{"compound": "AuAgAl2", "space_group": "#123", "method": "DFT (r2SCAN)", "atomic volume [Å3/atom]": 16.3}
{"compound": "Zr4In2CP", "space_group": "#164", "method": "DFT (r2SCAN)", "interband ε2 averaged over 800–2500 nm": 30}
{"compound": "theta-Al2O3", "method": "DFT (PBEsol)", "atomic volume [Å3/atom]": 9.4, "observed": "volume 9.37 Å³/atom (diffraction)"}
{"compound": "PdSn", "space_group": "P63/mmc", "system": "on the lattice of AuSn", "method": "SG4", "softest optical mode frequency at q = 0 (negative if unstable) [cm⁻¹]": 71.95}
{"compound": "MgIn3Sn3", "space_group": "#148", "method": "DFT (r2SCAN)", "mean atoms-in-molecules (AIM) basin volume for Mg [Å³]": 8.9, "mean atoms-in-molecules (AIM) basin volume for In [Å³]": 27.2, "mean atoms-in-molecules (AIM) basin volume for Sn [Å³]": 30.2}
{"compound": "MgSe2", "space_group": "#12", "method": "r2SCANh", "remark": "doubtful: it relaxed to a cell whose proportions differ from the given one's by over 8%", "atomic volume [Å3/atom]": 24.5}
{"compound": "CuWO4", "space_group": "P-1", "system": "neutral O vacancy, site 2i at 0.16 0.77 0.8, O-rich", "method": "DFT (r2SCAN)", "formation energy E_f [eV]": 3.33}
{"compound": "GaCr2VO6", "space_group": "#146", "method": "r2SCAN+U", "hydrostatic pressure coefficient of the energy gap [meV/GPa]": -5.6, "calculated bandgap volume deformation potential αV [eV]": 1.30, "calculated hydrostatic deformation potential of the lowest direct gap (dE/d ln V) [eV]": 1.36, "relative change in magnetic moment per unit volumetric strain, (dM/M)/(dV/V)": 0.23, "bulk modulus −V(∂P/∂V) [GPa]": 233}
{"compound": "Ca2Zr3O8", "space_group": "#12", "system": "(31-1) slab, O termination above O and ZrO, from the bulk band edges", "method": "DFT (r2SCAN)", "surface electron affinity (EA) [eV]": 2.45}
{"compound": "Ti3Nb2MoB4", "space_group": "#38", "method": "DFT (r2SCAN)", "ε′(633 nm)": 5.8, "imaginary permittivity ε″ at 633 nm": 27}
{"compound": "La3Bi2Te", "space_group": "#71", "method": "DFT (r2SCAN)", "N(E) within ~0.4 eV of EF [states/eV per atom]": 0.403}
{"compound": "Ce2N2H", "space_group": "#164", "method": "DFT (r2SCAN)", "calculated VBM–CBM gap [eV]": 0.00}
{"compound": "InGaZnO4", "space_group": "#10", "system": "vacancy–vacancy complex (VO–VO), an ordered alloy", "method": "hybrid DFT (HSE06)", "remark": "shallow levels aren't counted", "lowest stable net charge [e]": 0}
{"compound": "Y3GeO7", "space_group": "#20", "method": "r2SCAN and HSE06", "max. polar LO freq. [cm⁻¹]": 733}
{"compound": "SrBeAsF", "space_group": "#129", "method": "DFT (r2SCAN)", "mh (∥ ab) [mₑ]": 0.30}
{"compound": "Sr3Ga2Ge3", "space_group": "#63", "method": "DFT (r2SCAN)", "electric field gradient Vzz at Ga [×10²¹ V/m²]": 1.90, "electric field gradient asymmetry η at the gallium nucleus": 0.62, "Ga quadrupolar coupling magnitude [MHz]": 7.87, "highest Ga NQR frequency [MHz]": 4.18}